monoclinic Y2Pd2Sn in C2/c; DFT-r2SCAN; E_hull: 23 meV atom⁻¹; atomisation energy per atom: 4.88 eV atom⁻¹; density of states at the Fermi level: 0.40 per eV per atom; unenhanced Sommerfeld coefficient γ: 4.75 mJ/(mol K²); density: 7.73 g/cm³; ΔH_f (incl. SOC): -0.938 eV atom⁻¹
trigonal CoS2 (cobalt disulfide) in P-3m1, double counting: fixed, kelvin: 600; PBEsol+DMFT at 600 K with a fixed double counting, paramagnetic; theoretical paramagnetic-phase band gap from dynamical mean-field theory: 0.0 eV; mass renormalisation factor within DMFT: 1.20; linear specific-heat coefficient γ (DMFT, per f.u.): 6.6 mJ/(mol K²); maximum persistent local moment μ_loc (one Cartesian component, paramagnetic DMFT): 0.10 μ_B; maximum root-mean-square z component of the instantaneous local moment in DMFT: 1.36 μ_B; vs experiment: CoS2 (Pa-3): band gap 0 eV (a metal, no gap); CoS2 (pyrite, Pa-3): Sommerfeld coefficient 21 mJ/(mol K²) (single crystal)
Er2CoAl3 in P63/mmc; DFT-r2SCAN; E_hull: 0.0 meV atom⁻¹; density of states at the Fermi level: 0.47 per eV per atom; unenhanced Sommerfeld coefficient γ: 6.60 mJ/(mol K²); density: 7.18 g/cm³; net magnetic moment excluding 4f moments: 0.00 μB per formula unit
PtCu2Zn4 in I4/mmm; DFT-r2SCAN; E_hull: 67 meV atom⁻¹; atomisation energy per atom: 2.99 eV atom⁻¹; density of states at the Fermi level: 0.25 per eV per atom; unenhanced Sommerfeld coefficient γ: 4.13 mJ/(mol K²); density: 9.54 g/cm³; ΔH_f (incl. SOC): -0.216 eV atom⁻¹
Zr2V3Co in R-3m; DFT-r2SCAN; E_hull: 12 meV atom⁻¹; atomisation energy per atom: 5.12 eV atom⁻¹; density of states at the Fermi level: 0.60 per eV per atom; unenhanced Sommerfeld coefficient γ: 8.52 mJ/(mol K²); density: 6.91 g/cm³
monoclinic Ni4PtSe8 in C2/m; DFT-r2SCAN; E_hull: 82 meV atom⁻¹; atomisation energy per atom: 3.72 eV atom⁻¹; density of states at the Fermi level: 0.56 per eV per atom; unenhanced Sommerfeld coefficient γ: 17.0 mJ/(mol K²); density: 7.25 g/cm³
La3Cu4 in Cmcm; DFT-r2SCAN; E_hull: 38 meV atom⁻¹; atomisation energy per atom: 4.05 eV atom⁻¹; density of states at the Fermi level: 0.82 per eV per atom; unenhanced Sommerfeld coefficient γ: 13.51 mJ/(mol K²); density: 7.25 g/cm³
trigonal Ga3As2Sb in P3m1; DFT-PBEsol; absolute entropy at 298.15 K: 211.86 J/(mol K)
rhombohedral Cu2Pd3Te4 in R-3m; PET-MAD, harmonic, on a structure that the potential relaxed and DFT didn't; upper-to-lower edge frequency ratio of the lowest phonon band gap (machine-learning potential, 1 if no gap): 1.2; vibrational zero-point energy calculated with a machine learning force field: 19.4 meV atom⁻¹; vibrational entropy at 298 K from a machine-learning potential: 403.2 J/(mol K)
tetragonal BaHfN2 in P4/nmm; DFT-PBEsol; lowest ω_opt(Γ) (< 0 if imaginary): 68.22 cm-1; mean linear expansion coefficient α at 300 K: 7.253 ppm/K; Grüneisen coefficient at a temperature of 300 K: 1.248; isobaric heat capacity C_p at T = 300 K: 82.88 J/(mol K); absolute entropy at 298.15 K: 107.76 J/(mol K)
tetragonal CdBeSe2 in I-42d; DFT-r2SCAN; lowest ω_opt(Γ) (< 0 if imaginary): 60.96 cm-1; mean linear expansion coefficient α at 300 K: 6.822 ppm/K; Grüneisen coefficient at a temperature of 300 K: 0.791; isobaric heat capacity C_p at T = 300 K: 89.28 J/(mol K); absolute entropy at 298.15 K: 128.60 J/(mol K)
tetragonal LaPd9Bi2 in P4/mmm; DFT-r2SCAN; E_hull: 34 meV atom⁻¹; atomisation energy per atom: 4.19 eV atom⁻¹; density of states at the Fermi level: 0.40 per eV per atom; unenhanced Sommerfeld coefficient γ: 11.4 mJ/(mol K²); density: 11.87 g/cm³; ΔH_f (incl. SOC): -0.373 eV atom⁻¹
tetragonal PtNi8 in I4/mmm; PBEsol+DMFT; Sommerfeld coefficient γ: 169.74 mJ/(mol K²)
SiO2-B2O3-GeO2 glass (20.5 mol% B2O3 and 18.1 mol% GeO2, balance SiO2); r2SCAN+rVV10 (remark: a learned potential made the glass; the cells have voids); S_vib(300 K): 1.77 k_B per atom; zero-point energy per atom: 109 meV atom⁻¹
MoPt2-type VPt2 in Immm; PBEsol+DMFT; Sommerfeld coefficient γ: 6.282 mJ/(mol K²)
cubic Pd3Cu in Pm-3m; DFT-r2SCAN; E_hull: 0.0 meV atom⁻¹; atomisation energy per atom: 4.11 eV atom⁻¹; density of states at the Fermi level: 1.08 per eV per atom; unenhanced Sommerfeld coefficient γ: 10.16 mJ/(mol K²); density: 11.25 g/cm³
ZnS2O6·6H2O in P-1; r2SCAN+rVV10; isochoric heat capacity C_V at T = 50 K: 81 J/(mol K); isochoric heat capacity C_V at T = 100 K: 162 J/(mol K); isochoric heat capacity C_V at T = 200 K: 284 J/(mol K); isochoric heat capacity C_V at T = 298 K: 364 J/(mol K); isochoric heat capacity C_V at T = 600 K: 481 J/(mol K); isochoric heat capacity C_V at T = 1000 K: 545 J/(mol K)
Sr2Al3Si in Pmm2; DFT-r2SCAN; E_hull: 13 meV atom⁻¹; atomisation energy per atom: 3.55 eV atom⁻¹; density of states at the Fermi level: 0.31 per eV per atom; unenhanced Sommerfeld coefficient γ: 4.44 mJ/(mol K²); density: 2.95 g/cm³
monoclinic Ta2CrMn2Fe in C2/m; PBEsol+DMFT; Sommerfeld coefficient γ: 59.496 mJ/(mol K²)
tetragonal Ca2MgRh4Ge3 in P-4m2; DFT-r2SCAN; E_hull: 16 meV atom⁻¹; atomisation energy per atom: 4.70 eV atom⁻¹; density of states at the Fermi level: 0.37 per eV per atom; unenhanced Sommerfeld coefficient γ: 8.7 mJ/(mol K²); density: 6.77 g/cm³
Ta2NbB4 in Immm; DFT-r2SCAN; E_hull: 0.0 meV atom⁻¹; atomisation energy per atom: 7.57 eV atom⁻¹; density of states at the Fermi level: 0.25 per eV per atom; unenhanced Sommerfeld coefficient γ: 4.13 mJ/(mol K²); density: 11.41 g/cm³; ΔH_f (incl. SOC): -0.845 eV atom⁻¹
ZnSc4N3 in P63/mmc; r2SCAN, harmonic; ω_upper/ω_lower of the lowest phonon gap (r2SCAN, 1 if none): 1; E_ZPE (r2SCAN): 59.7 meV atom⁻¹; lattice vibrational entropy (r2SCAN, T = 298 K): 166.4 J/(mol K)
orthorhombic IrNi2Pd3 in Amm2; PBEsol+DMFT; Sommerfeld coefficient γ: 34.806 mJ/(mol K²)
YPt6Ga4 in P-6m2; DFT-r2SCAN; E_hull: 8 meV atom⁻¹; atomisation energy per atom: 5.37 eV atom⁻¹; density of states at the Fermi level: 0.43 per eV per atom; unenhanced Sommerfeld coefficient γ: 11.2 mJ/(mol K²); density: 14.21 g/cm³; ΔH_f (incl. SOC): -0.824 eV atom⁻¹
triclinic Ag3SbF12 in P-1; DFT-r2SCAN; isochoric heat capacity C_V at T = 50 K: 101 J/(mol K); isochoric heat capacity C_V at T = 100 K: 195 J/(mol K); isochoric heat capacity C_V at T = 200 K: 294 J/(mol K); isochoric heat capacity C_V at T = 298 K: 339 J/(mol K); isochoric heat capacity C_V at T = 600 K: 381 J/(mol K); isochoric heat capacity C_V at T = 1000 K: 392 J/(mol K)
hexagonal LiLaGe in P-62m; DFT-r2SCAN; E_hull: 0.0 meV atom⁻¹; atomisation energy per atom: 3.91 eV atom⁻¹; density of states at the Fermi level: 0.017 per eV per atom; unenhanced Sommerfeld coefficient γ: 0.12 mJ/(mol K²); density: 5.06 g/cm³
triclinic Sr4Zr3TiO12 in P-1; DFT-r2SCAN; vib. entropy (50 K): 36 J/(mol K); vib. entropy (100 K): 128 J/(mol K); vib. entropy (200 K): 314 J/(mol K); vib. entropy (298 K): 464 J/(mol K); vib. entropy (600 K): 774 J/(mol K); vib. entropy (1000 K): 1020 J/(mol K)
triclinic Ba9Nb10O30 in P-1; DFT-r2SCAN; E_hull: 0.0 meV atom⁻¹; atomisation energy per atom: 6.55 eV atom⁻¹; density of states at the Fermi level: 0.24 per eV per atom; unenhanced Sommerfeld coefficient γ: 27.9 mJ/(mol K²); density: 6.46 g/cm³
trigonal Mg2SeS in P3m1; DFT-r2SCAN; vib. entropy (50 K): 11.6 J/(mol K); vib. entropy (100 K): 35.6 J/(mol K); vib. entropy (200 K): 80.8 J/(mol K); vib. entropy (298 K): 114.8 J/(mol K); vib. entropy (600 K): 180.8 J/(mol K); vib. entropy (1000 K): 230.8 J/(mol K)
CoPtNi5 in R3m; PBEsol+DMFT; Sommerfeld coefficient γ: 126.77 mJ/(mol K²)
AmCu2 in P6/mmm; DFT-r2SCAN; E_hull: 27 meV atom⁻¹; atomisation energy per atom: 3.45 eV atom⁻¹; density of states at the Fermi level: 0.60 per eV per atom; unenhanced Sommerfeld coefficient γ: 4.26 mJ/(mol K²); density: 10.62 g/cm³; ΔH_f (incl. SOC): -0.111 eV atom⁻¹
orthorhombic Ba2PtSn3 in Fmmm; DFT-r2SCAN; E_hull: 28 meV atom⁻¹; atomisation energy per atom: 4.06 eV atom⁻¹; density of states at the Fermi level: 0.49 per eV per atom; unenhanced Sommerfeld coefficient γ: 6.90 mJ/(mol K²); density: 6.90 g/cm³; ΔH_f (incl. SOC): -0.792 eV atom⁻¹